First-principles data

Sr2CmTaO6 (P1) / r2SCAN / density: 7.93 g/cm³ / energy above competing phases: 25 meV/atom / cohesive energy: 6.56 eV/atom
rhombohedral C2CsKMgO6 (No. 166) / HSE06+D3 / calculated band gap: 5.91 eV
rhombohedral ordered Ga0.5Al0.5N (No. 160) / r2SCAN / calculated band gap: 3.36 eV
cubic Ta-Cr compound TaCr2 (No. 227) / PBE / energy of formation: -0.12 eV per atom [experiment: formation enthalpy = -27 kJ/mol (cubic, 298 K)]
hexagonal scandium beryllium boride ScBeB (No. 189) / PBE / net moment: 0.00 μB per atom
rock salt SeSr (No. 225), uniaxially strained by +1.5% along [001], zero transverse strain / WC / hole mass (harmonic mean over directions): 0.407 m_e
TaW2CN2 (P-6m2), on the lattice of TaNb2CN2 / PBEsol / mean distance to the nearest neighbour: 2.221 Å / mean distance from the W site to its 6 nearest neighbours: 2.218 Å
wurtzite CdS (P63mc) / MACE-MPA-0+D3(BJ) (machine-learned potential) / volume: 25.3 Å³ per atom [experiment: volume = 25.12 Å³/atom (diffraction)]
WMo2 (P-3m1) / PET-MAD-S 1.6 (machine-learned potential) / volume: 15.9 Å³ per atom
Sn3Ge5 (P-43m) / r2SCAN / volume: 27.2 Å³ per atom
trigonal As2CdO6 (No. 162), pressurized to 3 GPa / PET-OMat-S (machine-learned potential) / lowest optical phonon at the zone centre (negative if imaginary): 134.1 cm⁻¹ / mean lattice thermal conductivity at 300 K: 10.67 W/(m K) / lattice thermal conductivity across the c axis at 300 K: 13.09 W/(m K) / lattice thermal conductivity along the c axis at 300 K: 5.825 W/(m K) / mean lattice thermal conductivity at 300 K with a single isotope of each element: 10.81 W/(m K)
stishovite (O2Si) (No. 136), uniaxial strain ∥ [110]: -1% / PBE / calculated band gap: 5.48 eV [experiment: unstrained O2Si (P42/mnm): optical gap = 8.75 eV (single crystal, 290 K, optical absorption threshold)]